double perovskite Ca2MgWO6 by hybrid DFT (HSE06) → calculated band gap 4.94 eV
YSc(OH)6 (R-3) by r²SCAN+rVV10 → calculated band gap 5.59 eV
Sc2S2ICl (Pmm2) by hybrid DFT (HSE06) → calculated band gap 2.60 eV
Th2Al2C3 (Pnnm) by DFT (r2SCAN) → calculated band gap 0.00 eV
double perovskite Ca3WO6 by hybrid DFT (HSE06) → calculated band gap 4.76 eV; vs experiment: band gap 3.6 eV (powder, diffuse reflectance)
Sm4N2S3 (C2/m) by hybrid DFT (HSE06) (remark: 4f levels left out) → calculated band gap 2.08 eV
Mg2Cd2I5Cl3, sheet by DFT (PBE) → calculated band gap 2.19 eV
Na2(NO3)Br (Pnma) by r²SCAN+rVV10 → calculated band gap 3.39 eV
BiMgO3F (Amm2) by hybrid DFT (HSE06) → calculated band gap 1.43 eV
KCrSnS4 (P2/m) by DFT (r2SCAN) → calculated band gap 1.38 eV
ScAlGaN3 (P3m1) by DFT (PBE) → calculated band gap 1.36 eV
U3N4S (R-3m) by hybrid DFT (HSE06) → calculated band gap 0.00 eV
CoS2 (P-3m1) by DFT (PBE) → calculated band gap 0.00 eV; vs experiment: CoS2 (Pa-3): band gap 0 eV (a metal, no gap)
TiMoS4 (P-6m2) by HSE03 → calculated band gap 0.00 eV
wurtzite InN (P63mc), at 1.5 GPa by DFT (PBEsol) → calculated band gap 0.00 eV; vs experiment: InN (P63mc) at ambient pressure: band gap 0.7 eV (photoluminescence)
ZrSnO4 (Pnc2) by DD-r²SCANH with spin-orbit coupling → calculated band gap 5.80 eV
MgZn2O3 (I-4m2) by MS2 → calculated band gap 1.48 eV; vs experiment: MgZn2O3 (alloy, P63mc): band gap 3.99 eV (film, optical transmission)
BiPO4 (P21/m) by DFT (PBE) → calculated band gap 3.86 eV; vs experiment: optical gap 4.2 eV (from a Tauc plot for an indirect gap, at an unstated temperature, by diffuse reflectance, on a powder)
Sr4AlSi7 (R3) by DFT (r2SCAN) → calculated band gap 0.00 eV
La4CuMn3O12 (P-1) by DFT (r2SCAN) → calculated band gap 0.00 eV
LiBaSeF (P4/nmm) by r²SCANh → calculated band gap 4.26 eV
fluorite-type CoSi2 (Fm-3m), -3% uniaxial strain along [001] by RPBE → calculated band gap 0.00 eV
Heusler ScNi2Sn (Fm-3m) by DFT (PBEsol) → calculated band gap 0.00 eV
Al2GeO4F2 (Pnma) by DFT (PBEsol) → calculated band gap 4.23 eV
CsBr2F (P4/mmm), +2% biaxial strain in the (001) plane by TPSS → calculated band gap 2.05 eV
In8Te3Se3S2 (P3m1) by HSE06@PBE (remark: doubtful: the k-points may have missed a band edge, or a crossing of bands) → calculated band gap 0.53 eV
T2-MgAl2C2 (P-3m1), -2% uniaxial strain along [11-20] by HSE06@PBE → calculated band gap 2.46 eV
Cs3Ag2AuP2 (C2/m) by hybrid DFT (HSE06) → calculated band gap 1.93 eV
V2O5 (P212121) by hybrid DFT (HSE06) → calculated band gap 3.02 eV; vs experiment: V2O5 (Pmmn): band gap 2.17 eV (n-type, bulk oxide)
cristobalite-type BAsO4 by hybrid DFT (HSE06) → calculated band gap 6.71 eV
brucite (MgH2O2), +1% biaxial strain in the (0001) plane by PBE+D3(BJ) → calculated band gap 4.51 eV
PbBr2 (Fm-3m) by hybrid DFT (HSE06) → calculated band gap 3.62 eV; vs experiment: PbBr2 (Pnma): band gap 4.1 eV (8 K, two-photon excitation spectroscopy)